| compound | symmetry | case | method | Sommerfeld coefficient γ [mJ/(mol K²)] | expt. |
|---|---|---|---|---|---|
| niobium arsenide (NbAs) | I4_1md | [110] axis strained uniaxially by -2.25% | PBEsol+DMFT | 0.382 | NbAs (I41md): Sommerfeld coefficient = 0.09 mJ/(mol K²) (below 7 K, by thermal relaxation calorimetry, on three single crystals together) |
| MoFe3 | Pmmn | - | PBEsol+DMFT | 19.992 | - |
| Mo4Cr3WMn4Ga4 | P-43m | - | PBEsol+DMFT | 114.88 | - |
| CoCu3Al4 | P4/mmm | - | PBEsol+DMFT | 8.560 | - |
| PtNb2Te6 | C2/m | - | PBEsol+DMFT | 10.782 | - |
| TiNbGaAl | Pmmm | (100)-plane biaxial strain: -2% | PBEsol+DMFT | 5.928 | - |
| Cu4NiSi2S7 | C2 | under 1.5 GPa | PBEsol+DMFT | 34.99 | - |
| TaNbCrRu | P4mm | - | PBEsol+DMFT | 4.052 | - |
| CoPt4 | I4/mmm | +1.6% biaxial strain in the (001) plane | PBEsol+DMFT | 61.60 | - |
| NiPtAu2Ag4 | Pc | 2/2 superlattice | PBEsol+DMFT | 16.512 | - |
| Ti2AlN | R-3m | - | PBEsol+DMFT | 5.492 | Ti2AlN (MAX phase, P63/mmc): Sommerfeld coefficient = 5.92 mJ/(mol K²) (low-temperature heat capacity) |
| TaCr2C2 | R-3m | - | PBEsol+DMFT | 18.425 | - |
| VCo5 | C2/m | - | PBEsol+DMFT | 55.926 | - |
| V4WC4O | R-3m | - | PBEsol+DMFT | 19.92 | - |
| TiW2CrN2 | P4mm | - | PBEsol+DMFT | 4.980 | - |
| Mg3RhAg2 | P4/mmm | - | PBEsol+DMFT | 4.182 | - |